First-principles data

ZrPd3 contact to SiGe (001) / DFT-r2SCAN / specific interface energy γ_i: 0.87 J/m^2
rhombohedral ordered Cd0.75Mg0.25S in R3m, no. 160 / BLYP (remark: doubtful: it includes the strain energy of another functional's geometry) / E_form: -0.97 eV atom⁻¹
Ra2AgF8 in Immm / r2SCAN shifted to the HSE06 gap / refractive index n_a at 589 nm: 1.54 / refractive index n along [010] at λ = 589 nm: 1.93 / refractive index n_c at 589 nm: 1.86
triclinic TeO2 in P-1, no. 2 / DFT-HSE06 / ε_inf: 4.37 / optical index n: 2.09 / linear birefringence: 0.387 / sub-bandgap reflectance: 0.124 / electronic polarisability: 5.98 Å³ per formula unit [experiment: TeO2 (alpha, tetragonal paratellurite, P41212): electronic permittivity = 5.38 (single crystal, along c, 300 K, FT-IR reflectance); TeO2 (phase not stated): refractive index = 2.35 (visible); TeO2 (tellurite, Pbca): size of the birefringence = 0.35 (single crystal, at 671 nm)]
trigonal Ba2(BO3)I in P-3m1, no. 164 / DFT-r2SCAN / number of electrons in occupied 5p states per Ba atom: 5.9 / centroid of the occupied Ba 5p PDOS (E_VBM = 0): -11.18 eV / number of electrons in occupied 2p states per B atom: 1.0 / centroid of the occupied B 2p PDOS (E_VBM = 0): -3.85 eV / number of electrons in occupied 2p states per O atom: 5.2 / centroid of the occupied O 2p PDOS (E_VBM = 0): -2.26 eV
cubic Pt7Zn in Fm-3m, no. 225 / DFT-r2SCAN / volume: 15.0 Å³ per atom
triclinic C13H16N2S in P-1, no. 2 / r2SCAN+rVV10 / elastic stiffness C11: 17.5 GPa / elastic stiffness C12: 7.5 GPa / elastic stiffness C13: 8.1 GPa / elastic stiffness C22: 21.3 GPa / elastic stiffness C23: 7.0 GPa / elastic stiffness C33: 14.4 GPa
orthorhombic CoTeI in Pmmn, no. 59 / r2SCAN+rVV10 / number of electrons in occupied 3d states per Co atom: 7.9 / cobalt 3d band centre (filled states only, Fermi level at zero): -1.44 eV / number of electrons in occupied 5s states per Te atom: 1.8 / tellurium 5s band centre (filled states only, Fermi level at zero): -11.53 eV / number of electrons in occupied 5p states per Te atom: 4.1 / tellurium 5p band centre (filled states only, Fermi level at zero): -3.42 eV